First-principles data

PET-OMAD-S (machine-learned potential) gives O8SiSn3 (Immm, orthorhombic) an aggregate shear-wave velocity VS of 3.779 km/s and a θD^el of 564.2 K.
r2SCAN gives Cl6GdNaRb2 (P2_1/c, monoclinic) a computed smallest direct band-gap energy Eg,dir of 4.43 eV.
PBEsol gives FeSi-type OsSi (P2_13, cubic) a modulus of rigidity (Hill average) of 84.07 GPa, a Hill-averaged Young's modulus of 225.2 GPa, an elastic stiffness c11 of 275.4 GPa, an elastic stiffness c12 of 212.7 GPa and an elastic stiffness c44 of 158.6 GPa.
GFN1-xTB (tight binding) predicts that zinc-blende InP (F-43m, cubic) (pressurized to 6 GPa) has a volume of 24.8 Å^3/atom. As measured, InP (F-43m) at ambient pressure has a volume of 25.27 Å³/atom (diffraction).
r2SCAN gives Al3Ga2Sc (P4/mmm, tetragonal) an imaginary part of the interband dielectric function averaged over 800–2500 nm of 68.0, an average C_abs/V of a small sphere in water (λ = 700–1350 nm) of 2.7 μm² per μm³ and an average C_abs/V of a small sphere in water (λ = 400–700 nm) of 7.6 μm² per μm³.
r2SCAN gives K2O3Pb2 (I2_13, cubic) a density of 5.95 g cm⁻³ and a cohesion energy of 3.69 eV atom⁻¹. In the lab, it shows a density of 5.98 g/cm³ (cubic).
HSE06 predicts that La2S2Se (Pnma, orthorhombic) has a computed band-gap energy of 1.49 eV.
PBE+D3(BJ) gives a sheet of Bi2Sb2S3Te3 (Cm) (1 layer) a cleavage energy of 0.39 J/m².
RPBE gives beta-brass (CuZn) (Pm-3m) (at 12 GPa) a volume of 12.4 Å^3/atom. As measured, CuZn (Pm-3m) at ambient pressure has a volume of 12.77 Å³/atom (diffraction).
r²SCAN+U with independent particles and r²SCAN+U's gap, where absorption reaches 1 per μm predicts that KNiO2 (C2/m, monoclinic) (gap: own, wavelength: 589, thickness: 500) (remark: by direct transitions alone, 0.19 eV above the indirect gap) has an optical absorption edge taken at α = 1 μm⁻¹ of 1.18 eV.
PBEsol gives Bi2Cs3 (P6_3mc, hexagonal) a computed band-gap energy of 0.19 eV.
the study of a defect (r²SCAN+rVV10, against HSE06's band edges) predicts that Te replacing I in BaI5Y (P2_1/m, monoclinic) has an E_form (mid-gap Fermi level, growth conditions favoring the defect) of 0.72 eV.
PET-OMat-S+D3(BJ) (machine-learned potential) gives a 2D sheet of In2SSe (P-3m1, trigonal) (number of layers: 1) a cleavage energy of 0.31 J/m².
PBEsol gives IrO4W (Cmmm, orthorhombic) an average DOS within approximately ±0.2 eV of the Fermi level of 0.270 states/eV per atom.
r²SCAN+U predicts that CaTiO3 (R-3) has a formation enthalpy of -3.41 eV atom⁻¹. Experimentally, CaTiO3 (Pnma) has a formation enthalpy of -1660.6 kJ/mol (298 K).
BEEF-vdW against the same mixture gives zircon-type GeO4Th (compare: mixture) a formation energy from competing phases (BEEF-vdW) of -56 meV per atom.
r2SCAN predicts that BLiO2 (R3, rhombohedral) has a formation enthalpy of -2.48 eV atom⁻¹. In the lab, BLiO2 (P21/c) shows a formation enthalpy of -1032.2 kJ/mol (298.15 K).
PBEsol gives Ruddlesden-Popper Ba2SnO4 (I4/mmm) (-0.8% uniaxial strain along [001]) a computed band-gap energy of 2.79 eV.
r2SCAN predicts that Hf10N12Sc(0001) surface (P3m1, trigonal) has a surface energy of 0.27 J/m².
HSE06 predicts that a (110) slab of anatase (O2Ti) (5.3 Å thick) has a surface electron affinity (EA) of 3.76 eV. Experimentally, O2Ti (anatase, I41/amd) has a surface electron affinity of 3.9 eV.
r²SCAN+rVV10 predicts that GeI2Te3 (P-3m1, trigonal) has a formation enthalpy of -0.10 eV atom⁻¹.
PBEsol predicts that N2Sr2Zn (I4/mmm, tetragonal) (remark: without LO-TO splitting) has a highest-frequency Γ mode without LO–TO splitting of 661 cm-1.
r2SCAN gives CuKP (P-6m2, hexagonal) a net magnetization of 0.00 Bohr magnetons per atom.
r²SCAN+rVV10 predicts that SSn (Cmmm, orthorhombic) has a volume of 23.7 Å^3/atom. When SSn (Pnma) is measured, the volume is 24.31 Å³/atom (diffraction).